Simulation summary

| formula | space group | system | experiment | functional | remark | result |
|---|---|---|---|---|---|---|
| triclinic K4SnSiSe6 | P1 | - | - | r2SCAN+rVV10 | - | average volume per atom 31.4 Å3/atom |
| cubic UAs (uranium arsenide) | Pm-3m | - | UAs (Fm-3m): volume = 23.96 Å³/atom (diffraction) | r2SCAN | - | average volume per atom 22.2 Å3/atom |
| Sr3Bi2 | R-3 | at 600 K | - | r2SCAN+rVV10 | metallic, and in good metals electrons carry most of the heat; the lattice part leaves out scattering by electrons, so may be too high | κ_L along a 0.54 W/m·K; lattice thermal conductivity along [010] 0.54 W/m·K; κ_ph ∥ c 0.50 W/m·K |
| monoclinic La2AlN3 (lanthanum aluminum nitride) | C2/c | - | - | HSE06 | - | theoretical minimum direct energy gap 2.62 eV; theoretical energy gap including spin-orbit interaction 2.56 eV |
| rhombohedral Al4C3 | R-3m | -3% biaxial strain in the (10-10) plane | unstrained Al4C3 (R-3m): volume = 11.42 Å³/atom (diffraction) | r2SCAN | - | average volume per atom 10.9 Å3/atom |
| Zr2W3TiC6 | P4mm | - | - | vdW-DF | - | electronic DOS in a window of about ±0.4 eV centered on the Fermi energy 0.390 states/eV per atom |
| monoclinic TiTaO4 (titanium tantalum oxide) | Pc | - | - | r2SCAN+U | - | V_zz(Ti) 6.29 ×10²¹ V/m²; EFG asymmetry parameter η at the Ti site 0.15; magnitude of the Ti quadrupole coupling constant 37.6 MHz; position of the highest-frequency peak in the titanium NQR spectrum 8.03 MHz; V_zz(Ta) 15.8 ×10²¹ V/m²; EFG asymmetry parameter η at the Ta site 0.45 |
| orthorhombic Sc4RhTe (scandium rhodium telluride) | Pnma | - | - | r2SCAN | - | V_zz(Rh) 9.81 ×10²¹ V/m²; EFG asymmetry parameter η at the Rh site 0.19; V_zz(Te) -8.24 ×10²¹ V/m²; EFG asymmetry parameter η at the Te site 0.62 |